Formula, Symmetry, Case, Theory, QP gap Eg from r2SCAN-based G0W0 [eV], Spin-conserving Eg^dir (G0W0/r²SCAN) [eV], Splitting between majority- and minority-spin conduction band minima in r²SCAN-based G0W0 [eV], Exchange splitting of the valence band maximum from G₀W₀ on top of r²SCAN [eV], measured
perovskite CaMnO3, #62, start: r²SCAN, G₀W₀@r2SCAN, 2.26, 2.28, 0.00, 0.00, "optical gap 1.55 eV (at room temperature, from the onset of optical conductivity)"